As measured, LaNi2P2 (I4/mmm) has a Sommerfeld coefficient of 7.4 mJ/(mol K²) (at low temperatures, from the heat capacity, on a polycrystal). When LaNi₂P₂ (P4/nmm, No. 129) is calculated with r2SCAN, the E_hull is 9 meV per atom, the cohesive energy per atom is 5.07 eV/atom, the density of states at the Fermi level is 0.40 per eV per atom, the band value of the electronic specific heat coefficient is 4.75 mJ/(mol K²) and the mass per unit volume is 6.85 g cm⁻³.
Measurements on LuBO3 (R-3c) find a linear thermal expansion coefficient of 13 10⁻⁶/K (calcite, along c). We ran r2SCAN on β-LuBO₃ and found that its orientation-averaged linear thermal expansion coefficient α_L(300 K) is 2.458 ppm/°C, its overall Grueneisen parameter (T = 300 K) is 0.476, its molar heat capacity at constant pressure and 300 K is 81.35 J/(mol K) and its S at 298.15 K is 87.25 J/(mol K).
When ScRhGe (Pnma, No. 62) is calculated with PBEsol+DMFT, the linear specific heat coefficient γ is 2.628 mJ/(mol K²).
We ran r2SCAN on VMo₂Al (P4₂/mmc, No. 131) and found that its E_hull is 25 meV per atom, its cohesive energy per atom is 5.13 eV/atom, its density of states at the Fermi level is 0.57 per eV per atom, its band value of the electronic specific heat coefficient is 5.32 mJ/(mol K²) and its mass per unit volume is 7.63 g cm⁻³.
When Ni₄Si (I4/m, No. 87) is calculated with PBEsol+DMFT, the linear specific heat coefficient γ is 14.225 mJ/(mol K²).
We ran r²SCAN+rVV10, harmonic, at constant volume on BaSe (Pm-3m) and found that its C_V(298 K) from r2SCAN harmonic phonons is 49.0 J/(mol K).
When ZnTi₆N₄ (Cmcm, No. 63) is calculated with r²SCAN, harmonic, the vib. entropy (298 K, r2SCAN) is 190 J/(mol K), the frequency of the top phonon branch at Γ at the r2SCAN level, ignoring LO-TO splitting is 616 cm^-1, the r²SCAN minimum phonon frequency (negative if imaginary, otherwise set to 0) is 0 cm^-1, the min. optical phonon freq. at Γ (DFT-r2SCAN, neg. if imag.) is 85 cm^-1, the centre of gravity of the r²SCAN vibrational density of states is 358 cm^-1 and the zero-point energy (ZPE) calculated with r2SCAN is 66.5 meV per atom.
We ran PBEsol+DMFT on pyrite-type PdSe₂ and found that its linear specific heat coefficient γ is 5.562 mJ/(mol K²).
We ran r2SCAN on Ir₂HfSn (P6₃/mmc, No. 194) and found that its E_hull is 139 meV per atom, its cohesive energy per atom is 6.61 eV/atom, its density of states at the Fermi level is 0.62 per eV per atom, its band value of the electronic specific heat coefficient is 5.84 mJ/(mol K²), its mass per unit volume is 15.7 g cm⁻³ and its formation energy with SOC is -0.639 eV/atom.
When Ni₆GaGe (Fm-3m, No. 225) is calculated with r2SCAN, the E_hull is 1 meV per atom, the cohesive energy per atom is 4.59 eV/atom, the density of states at the Fermi level is 0.63 per eV per atom, the band value of the electronic specific heat coefficient is 11.84 mJ/(mol K²) and the mass per unit volume is 9.29 g cm⁻³.
When Ti₂Ag (I4/mmm, No. 139) ([100] axis strained uniaxially by -1%) is calculated with PBEsol+DMFT, the linear specific heat coefficient γ is 5.454 mJ/(mol K²).
When MgZrN₂ (I4₁/amd, No. 141) is calculated with r²SCAN, harmonic, at constant volume, the C_V(298 K) from r2SCAN harmonic phonons is 76.0 J/(mol K).
When a-GeSbS (atomic ratio Ge:Sb:S = 39:23:38) is calculated with r²SCAN+rVV10 (remark: a learned potential made the glass), the lattice vibrational entropy at 300 K is 4.33 k_B per atom and the zero-point vibrational energy (ZPVE) is 32.5 meV per atom.
When Zr₂PdZn₃ (Fmmm, No. 69) is calculated with r2SCAN, the E_hull is 44 meV per atom, the cohesive energy per atom is 3.76 eV/atom, the density of states at the Fermi level is 0.51 per eV per atom, the band value of the electronic specific heat coefficient is 7.26 mJ/(mol K²) and the mass per unit volume is 8.05 g cm⁻³.
We ran r2SCAN on YMgAlGe₂ (P3m1, No. 156) and found that its E_hull is 0.0 meV per atom, its cohesive energy per atom is 4.02 eV/atom, its density of states at the Fermi level is 0.13 per eV per atom, its band value of the electronic specific heat coefficient is 1.50 mJ/(mol K²) and its mass per unit volume is 4.36 g cm⁻³.
When Pd₈Bi₄S (Pmm2, No. 25) is calculated with r2SCAN, the E_hull is 105 meV per atom, the cohesive energy per atom is 3.65 eV/atom, the density of states at the Fermi level is 0.50 per eV per atom, the band value of the electronic specific heat coefficient is 15.2 mJ/(mol K²), the mass per unit volume is 11.55 g cm⁻³ and the formation energy with SOC is -0.148 eV/atom.